First-principles data

Ta$_3$Se$_2$ [Aem2, #39]
functional: r²SCAN+rVV10
bulk modulus: 100 GPa

Ba3CaBi2O9 [P-3m1], (10-10) surface, ending in half a plane of O over BaBiO, 2 O and BaCaO
functional: DFT-r2SCAN
vertical relaxation of surface oxygen (negative towards the centre of the slab): -0.44 Å

AgInI$_2$(110) [I4/mcm, #140]
functional: DFT-r2SCAN
surface energy per unit area: 0.1 J/m2

YCuMg$_5$ [P4/mmm, #123]
functional: DFT-HSE06
frequency of the lowest Γ-point optical mode (negative values denote imaginary frequencies): 104.7 1/cm

NdSe$_2$ (neodymium diselenide) [P2$_1$/c, #14], at 600 K
functional: r²SCAN+rVV10
phonon frequency at 50% of cumulative κ$_{lat}$ (grain size 100 nm): 54 1/cm
phonon frequency at 90% of cumulative κ$_{lat}$ (grain size 100 nm): 125 1/cm

CI$_4$ (carbon tetraiodide) [I$\bar{4}$2m, #121], +1.6% uniaxial strain along [110]
functional: r²SCAN+D3(BJ)
E(ε) − E(0): 0.284 meV per atom
tension-positive uniaxial stress: 0.180 GPa

TaCo$_3$CuAs$_4$ [Pm, #6]
functional: r²SCAN+rVV10
volume: 14 Å3/atom

Ca$_2$Ni$_4$GeSb$_3$ [P$\bar{4}$m2, #115]
functional: DFT-r2SCAN
average Bader volume of Ca: 13.8 Å³
average Bader volume of Ni: 15.8 Å³
average Bader volume of Ge: 19.8 Å³
average Bader volume of Sb: 25.5 Å³

W$_6$Fe$_7$ [R$\bar{3}$m, #166]
functional: DFT-r2SCAN
bulk modulus: 219 GPa

LiSr2IO6 [C2/m]
functional: r²SCAN with spin–orbit coupling
hole-band spin splitting: 0.00 meV
k-linear spin-splitting coefficient of the valence band: 0.00 eV Å
spin-orbit-induced spin splitting in the conduction band: 0.00 meV
coefficient α of the linear-in-k spin splitting in the conduction band: 0.00 eV Å

C9H8BrNS [P-1]
functional: CAM-B3LYP
calculated lowest direct bandgap: 5.973 eV

SrSnZr$_2$O$_6$ [R3, #146]
functional: DFT-PBEsol
frequency of the lowest Γ-point optical mode (negative values denote imaginary frequencies): 117.0 1/cm
mean electronic dielectric constant ε$_∞$: 4.887
long-wavelength refractive index n$_∞$ averaged over polarisation directions: 2.211
extraordinary minus ordinary refractive index: -0.120

LaRhAu$_2$ [C2/c, #15]
functional: DFT-r2SCAN
remark: elastically unstable
stiffness matrix element C$_{11}$: 117 GPa
stiffness matrix element C$_{12}$: 68.4 GPa
stiffness matrix element C$_{13}$: 98.8 GPa
stiffness matrix element C$_{22}$: 156 GPa
stiffness matrix element C$_{23}$: 88.8 GPa
stiffness matrix element C$_{33}$: 147 GPa

AcUHfS$_6$ [P$\bar{3}$1c, #163]
functional: r²SCAN+rVV10
average Bader volume of Ac: 25.7 Å³
average Bader volume of U: 18.2 Å³
average Bader volume of Hf: 12.3 Å³
average Bader volume of S: 31.0 Å³

scheelite-type CaMoO4 [I41/a]
functional: DFT-r2SCAN
highest polar longitudinal optical phonon frequency: 916 1/cm

RuSi (ruthenium monosilicide) [C2/m, #12]
functional: DFT-r2SCAN
calculated band gap: 0.0 eV
measured: RuSi (P213): band gap = 0.31 eV (activated resistivity)

Sb4O5F2 [P21/c]
functional: r²SCAN+rVV10 shifted to the HSE06 gap
refractive index in the long-wavelength limit: 2.00
electronic contribution to the dielectric constant: 4.00
index of refraction at 589 nm: 2.07
birefringence in the long-wavelength limit: 0.102
refractive-index anisotropy at 589 nm: 0.120
Abbe number: 21

NaAgNb$_4$Br$_4$F$_{24}$(101) [P$\bar{1}$, #2]
functional: r²SCAN+rVV10
remark: perhaps lowered by a distortion
surface energy per unit area: 0.3 J/m2

AgCd$_2$GaSe$_4$ [I$\bar{4}$2m, #121], cadmium-site indium
functional: r²SCAN+rVV10 with HSE06 band edges
(0/1+) level relative to the valence band maximum: 1.43 eV
(0/1+) level's depth below the conduction band minimum: 0.01 eV

NaFeZr$_2$F$_{11}$ [C2/m, #12]
functional: DFT-HSE06
calculated band gap: 3.8 eV

Co$_2$Si$_3$(10$\bar{1}$0) [P$\bar{3}$m1, #164], no spin
functional: DFT-r2SCAN
electron work function: 4.9 eV

V$_5$Mo$_2$(100) [C2/m, #12], terminated by half a plane of V, with Mo, V and V beneath
functional: DFT-r2SCAN
vertical relaxation of surface vanadium (negative towards the centre of the slab): -0.32 Å

HfGe$_2$O$_6$(110) [C2/c, #15], O-terminated, with O and Hf beneath, from the bulk band edges
functional: DFT-r2SCAN
valence band maximum below the vacuum level: 7.6 eV

Ag2Sc2TiS6 [P-31m], electrons
functional: r²SCAN with spin–orbit coupling
remark: The undoped crystal's own electrons and holes change the coefficient by 10 μV/K or more up to 10¹⁸ per cm³ at 600 K and up to 10¹⁹ at 900 K, and the second set's often at heavier doping and lower temperature too. Those values, of which some even have their sign reversed, hang on the gap, and on giving electrons and holes the same relaxation time. r2SCAN usually makes a gap too narrow. HSE06 gives these bands a gap of 1.23 eV
Seebeck coefficient α for a doping density of 1e+18/cm³ at 600 K: -544 uV/K
Seebeck coefficient α for a doping density of 1e+19/cm³ at 600 K: -469 uV/K
Seebeck coefficient α for a doping density of 1e+20/cm³ at 600 K: -276 uV/K
Seebeck coefficient α for a doping density of 1e+21/cm³ at 600 K: -112 uV/K